Calculated properties

Within r2SCAN, Sn2Pd3As (Cmc21, #36) is found to have a volume of 18.9 Å³ per atom.

Within LDA, Pb2SBr2 (R-3m, #166) is found to have a volume of 29.4 Å³ per atom.

Ta7Cu24PSe32 (P-43m, #215) was studied in HSEsol, where its volume equals 22.9 Å³ per atom.

Ti2PbBaO6 (Amm2, #38) was studied in BLYP, where its volume equals 14.0 Å³ per atom.

OsW2N (P63/mmc, #194) was studied in r2SCAN, where its volume equals 12.6 Å³ per atom.

LaKSiSe4 (P21, #4) was studied in r2SCAN+rVV10, where its volume equals 28.8 Å³ per atom.

Within rev-vdW-DF2, rocksalt BaO (+0.8% strain applied along the [001] axis) is found to have a volume of 22.1 Å³ per atom.

Within revTPSS, AgLiB2S4 (I-4, #82) is found to have a volume of 15.4 Å³ per atom.

Within mBEEF, BaAl2SnO6 (P4/mmm) is found to have a volume of 10.6 Å³ per atom.

PtNb4 (C2/m, #12) was studied in PET-OMat-S (machine-learned potential), where its volume equals 17.6 Å³ per atom.

Within r2SCAN, Al3Nb2Hf4C3 (C2/c, #15) is found to have a volume of 15.8 Å³ per atom.

Within r2SCAN, MoAl3 (C2/m) is found to have a volume of 15.0 Å³ per atom. Measurements on MoAl3 (Cm) find a volume of 15.11 Å³/atom (diffraction).

Within r2SCAN+U, LaYFeVO6 (P21) is found to have a volume of 11.8 Å³ per atom.

Within MACE-MPA-0 (machine-learned potential), In2Mg6O (P4/mmm, #123) is found to have a volume of 19.5 Å³ per atom.

Within PET-OMat-S (machine-learned potential), Sn3MoS6Se2 (C2/m, #12) is found to have a volume of 25.2 Å³ per atom.

Within HSEsol, BaGe2 (Pnma) is found to have a volume of 29.3 Å³ per atom. When BaGe2 (I41/amd) is measured, the volume is 27.76 Å³/atom (diffraction).

Within r2SCAN, SnMgCa2 (Fm-3m, #225) is found to have a volume of 28.4 Å³ per atom.

NiIrSr2O6 (I4/m, #87) was studied in HSE06, where its volume equals 12.1 Å³ per atom.

Within r2SCAN+rVV10, Ir4Zr4Si3Ge (Pm, #6) is found to have a volume of 16.1 Å³ per atom.

Sn2GaSr (C2/c, #15) was studied in r2SCAN, where its volume equals 28.0 Å³ per atom.

Within r2SCAN, Pd3Sc (P63/mmc, #194) is found to have a volume of 15.8 Å³ per atom. Measurements on Pd3Sc (Pm-3m) find a volume of 15.79 Å³/atom (diffraction).

Ti5O4N3 (C2/m, #12) was studied in r2SCAN, where its volume equals 10.4 Å³ per atom.

LaPdPt3B (P6/mmm) was studied in r2SCAN, where its volume equals 16.7 Å³ per atom.

SrPt2O4 (I41/a) was studied in r2SCAN, where its volume equals 13.4 Å³ per atom.